DFT results

Q: What does r2SCAN+U give for MnScF6 [C2/c]?
A: The atomic volume is 14 Å³/atom.

Q: What does WC give for wurtzite boron phosphide (external pressure of 4 GPa)?
A: The calculated lowest direct band-gap energy E_dir is 2.730 eV.
Experimentally, BP (F-43m) has a smallest direct gap of 4.25 eV (film, photo- and electroreflectance).

Q: What does rev-vdW-DF2 give for Ge2HF7 [R3m]?
A: The calculated minimum direct band gap is 5.87 eV.

Q: What does r²SCAN give for Cr2 Si2 U1 [No. 139]?
A: The crystal density is 7.78 g/cm3, the signed distance to the hull of all other phases (positive above) is -118 meV per atom, the cohesion energy is 4.74 eV/atom and the N(EF) is 0.82 per eV per atom.

Q: What does HSE06 give for AlRhO3 [R3m]?
A: The calculated electronic band gap is 3.8 eV.

Q: What does r2SCAN+SOC give for Al5 Nb1 Ta1 Ti1 [No. 123]?
A: The heat of formation is -0.4 eV/atom.

Task: estimate the r²SCAN result for B4 Ir1 V3 [No. 119].
Answer: atomic volume 9 Å³/atom

Q: What does PBE+D3 give for As2 Ba2 Bi1 [No. 71]?
A: The atomic volume is 31 Å³/atom.

Task: estimate the rVV10 result for TlInAsBr [Fmmm] (+1% biaxial strain in the (100) plane) (remark: doubtful: it includes the strain energy of another functional's geometry).
Answer: strain energy -4.239 meV per atom

Task: estimate the r²SCAN result for Bi1 Pd2 Rb1 [No. 166].
Answer: net spin moment 0.0 μ_B/atom

Task: estimate the r2SCAN+rVV10 result for Cs2Pb2O3 [R-3m].
Answer: atomic volume 26 Å³/atom

Task: estimate the r²SCAN result for orthorhombic perovskite YGaO₃.
Answer: crystal density 6.25 g/cm3, signed distance to the hull of all other phases (positive above) 31 meV per atom and cohesion energy 6.10 eV/atom